DFT results

Co4CuAgAl2 in Cmmm was studied in r2SCAN (remark: without LO-TO splitting), where its highest zone-center phonon frequency equals 343 cm⁻¹. IrHfLa in P4/nmm, #129 was studied in r2SCAN, where its mean Bader basin volume (La) equals 25.0 Å³, its mean Bader basin volume (Hf) equals 15.2 Å³ and its mean Bader basin volume (Ir) equals 33.2 Å³. perovskite NiKF₃ was studied in revTPSS, where its elastic constant C33 equals 159 GPa, its elastic constant C44 equals 34.8 GPa and its elastic constant C66 equals 34.8 GPa. SnAg₄Pd in C2/m, #12 was studied in r2SCAN, where its mean Bader charge (Pd) equals -0.32 e, its mean Bader charge (Ag) equals -0.02 e and its mean Bader charge (Sn) equals 0.41 e. In2VO5 in Pna21 (at 300 K) was studied in r2SCAN+U, where its lattice thermal conductivity equals 4.9 W/(m K), its isotopically pure lattice thermal conductivity equals 5.0 W/(m K), its lattice thermal conductivity in 100 nm grains equals 3.3 W/(m K), its lattice thermal diffusivity equals 1.8 mm²/s, its isochoric heat capacity equals 2.76 MJ/(m³ K) and its heat capacity weighted anharmonic linewidth percent of frequency equals 3.0. Ce(HCO₂)₃ (112̄0) in R3m, #160 (top layer O, then H, C and O) was studied in r2SCAN+U, where its moment within spheres of topmost atoms (Ce) equals 0.95 μB. CdCu₂SiTe₂S₂ in C2, #5 was studied in the study of doping limits (r2SCAN, against HSE06's band edges), where its n-type doping limit below the conduction-band bottom equals 1.014 eV and its p-type doping limit above the valence-band top equals -0.10 eV. Within PBEsol, a neutral vacancy on the Pt sublattice in PdPt₄MgSb in P4/mmm, #123 (28 atoms per supercell) is found to have a density of states within about 0.4 eV of the Fermi level of 0.451 states/eV per atom. BiHSe₂O₆ in Cc, #9 was studied in r2SCAN+rVV10, where its formation energy equals -1.04 eV per atom. Within r2SCAN, Sn₇In₅ in Pmm2, #25 is found to have an electrons per atom (filled shells, Sn 5p) of 2.3 and a band centre from the Fermi level (filled shells, Sn 5p) of -3.23 eV. Within HSE06, CsSrMoF6 in Imma is found to have a computed least direct gap of 3.86 eV. sumanene (C₂₁H₁₂) was studied in r2SCAN+rVV10, where its energy above hull equals 208 meV/atom, its cohesive energy equals 5.66 eV/atom and its density equals 1.51 g/cm³. geigerite Mn₅(HAsO₄)₂(AsO₄)₂·10H₂O was studied in r2SCAN+U, where its volume equals 9.8 Å³ per atom. As measured, it has a volume of 9.83 Å³/atom (diffraction). Within HSE06+SOC, orthorhombic Sb₂S₃ is found to have a undoped Seebeck coefficient (a, 900 K) of 286 μV/K, a undoped Seebeck coefficient (b, 900 K) of -705 μV/K and a undoped Seebeck coefficient (c, 900 K) of 17 μV/K. Within r2SCAN with HSE06 band edges, F replacing O in cotunnite HfO₂ in Pnma, #62 (Wyckoff 4c, x = 0.48, y = 0.25, z = 0.84) (remark: further charges may be stable) is found to have a transition level above valence band (+1/0) of 4.96 eV and a transition level below conduction band (+1/0) of 0.02 eV. Within r2SCAN+U, CdNiS₂O₈ in P3̄m1, #164 is found to have a formation energy of -1.51 eV per atom.